Cs2TiCl6 (space group Fm-3m); r2SCAN+rVV10; volume per atom 29 Å^3/atom; vs experiment: volume 29.64 Å³/atom (diffraction)
BaSeP2O8 (space group C2/m), -4.5% isotropic strain within the (001) plane; r2SCAN; volume per atom 13 Å^3/atom
Al2PN (space group Amm2); LDA (remark: doubtful: it relaxed to a cell whose proportions differ from the given one's by over 8%); volume per atom 14 Å^3/atom
Fe3N2 (space group I4/mmm), -0.75% strain applied along the [100] axis; PBEsol (remark: not the ground state); volume per atom 9 Å^3/atom